SnTiSSe3 (space group #8), two-dimensional (2D) nanosheet, 1L
functional: optB86b-vdW
cleaving energy: 0.34 J/m²

Ba3AsPO8 (space group R3m), +4.5% uniaxial strain along [0001]
functional: r²SCAN
remark: doubtful
strain energy Es: 9.904 meV atom⁻¹

PMW (space group #31)
functional: r²SCAN
magnetic moment per atom: 0.00 Bohr magnetons per atom

LaSbOSe2 (space group #11)
functional: r²SCAN
volumetric mass density: 5.77 g/cm3
signed distance to the hull of all other phases (positive above): -29 meV atom⁻¹
E_coh: 4.74 eV/atom

Ga5AlB6O18 (space group #147)
functional: r²SCAN
volumetric mass density: 4.77 g/cm3
signed distance to the hull of all other phases (positive above): 1 meV atom⁻¹
E_coh: 5.98 eV/atom

SnHfS4 (space group #65)
functional: MACE-MPA-0 (machine-learned potential)
average volume per atom: 23.0 A^3/atom

calcium imide (space group #160)
functional: r2SCAN+rVV10
formation energy from the elements: -0.94 eV/atom

Al2HgTe4 (space group #121), (001) slab
functional: HSE06, with the vacuum from r2SCAN+rVV10
surface HSE06-calculated ionization energy (IE): 5.17 eV
HSE06 electron affinity of the most stable surface: 3.37 eV

YHTe (space group #187), temperature: 300, bands: hse06, carriers: electrons, doping: 19
functional: r2SCAN's bands fitted to HSE06's (with spin-orbit coupling)
band gap used in the calculation (HSE06 with spin-orbit coupling): 2.11 eV

erniggliite (Tl2As2SnS6)
functional: GGA-PBE
remark: doubtful
average electronic part of the relative permittivity: 8.167
directionally averaged long-wavelength refractive index: 2.858

silver subfluoride (Ag2F) (space group P-3m1), +2% uniaxial strain along [1-100], other dimensions held
functional: PBE+D3(BJ)
computed band gap: 0.00 eV
measured: unstrained Ag2F (hexagonal, P-3m1): band gap 0 eV (a metal, no gap)

LiAgAl2S4 (space group Pc)
functional: HSE
computed direct band gap: 4.26 eV

CrAlLi2O4 (space group #10), double counting: following, kelvin: 600
functional: PBEsol+DMFT at 600 K
relative DMFT spectral weight of the magnetic ions at the poorer gap edge (taken as 0 for no gap or a gap set by a wide band): 80 %
DMFT average long-lived local moment per Cr atom: 2.9 Bohr magnetons

Ag2SrNaP2 (space group #164)
functional: GGA-PBEsol
electron-phonon resistivity at 300 K: 18.3 μΩ-cm

rock-salt lead monoselenide
functional: GGA-PBEsol
remark: without LO-TO splitting
highest optical phonon frequency at Γ: 44 1/cm
measured: zone-centre TO phonon 44 cm⁻¹ (NaCl type, 77 K)

scheelite lutetium(III) phosphate
functional: HSE
computed band gap: 7.86 eV
measured: LuPO4 (I41/amd): band gap 8.27 eV (approximate)

SnCsBrCl2 perovskite (space group #123)
functional: HSEsol
computed band gap: 0.70 eV
measured: SnCsBrCl2 (alloy, Pm-3m): band gap 2.42 eV (diffuse reflectance)

NaBe4P3 (space group P-3m1)
functional: r2SCAN+rVV10
formation energy from the elements: -0.37 eV/atom

NiPtSe2, two-dimensional (2D) nanosheet, 2L, θ = 180°, Se atop Ni
functional: optB88-vdW
mean density of states in a window of roughly ±0.2 eV centred on EF: 0.625 states/eV per atom

OsCr2N4 (space group #227)
functional: r²SCAN
average volume per atom: 10.3 A^3/atom

BaTeS3 (space group #161)
functional: r²SCAN
average volume per atom: 30.7 A^3/atom

Be2CaNaF7 (space group #33)
functional: a fit to the RPA's screening (on r2SCAN's bands)
inverse screening length μ: 1.44 Å⁻¹

ordered Sc0.5Al0.5N (space group #166), -2.4% (0001) biaxial strain
functional: GGA-PBEsol
average volume per atom: 9.3 A^3/atom

Cs2Sn2BrCl5 (space group Pc)
functional: r2SCAN+rVV10
magnetic moment per atom: 0.00 Bohr magnetons per atom

Li2AgCl3 (space group P-3m1)
functional: r2SCAN, Reuss's bound at 300 K
r2SCAN-calculated K_Reuss at room temperature: 31.5 GPa

NaPCO (space group #160)
functional: vdW-DF-C09
electron effective mass m*: 1.43 m0

Zr4CN3 (space group R-3m)
functional: GGA-PBEsol
volumetric mass density: 7.22 g/cm3
DOS(EF): 0.30 per eV per atom

FeGeO4H (space group #6)
functional: r2SCAN+U
volumetric mass density: 5.21 g/cm3
signed distance to the hull of all other phases (positive above): 56 meV atom⁻¹

α-diboron trioxide (space group #152)
functional: r²SCAN
magnetic moment per atom: 0.00 Bohr magnetons per atom

MgNaCl3 (space group #148)
functional: a fit to the RPA's screening (on r2SCAN's bands)
inverse screening length μ: 1.28 Å⁻¹

Pb3TlRb2F9 (space group #157)
functional: at 0 K, r2SCAN
largest linear electro-optic coefficient at constant strain: 7.23 pm/V
n³r^S in the optimum orientation: 35.7 pm/V
highest ratio of constant-strain n³r to relative permittivity along the field: 1.27 pm/V

Rh4RuSr2B4 (space group #69)
functional: anisotropic Eliashberg theory in r2SCAN
r2SCAN superconducting critical temperature from the anisotropic Eliashberg equations: 10.2 K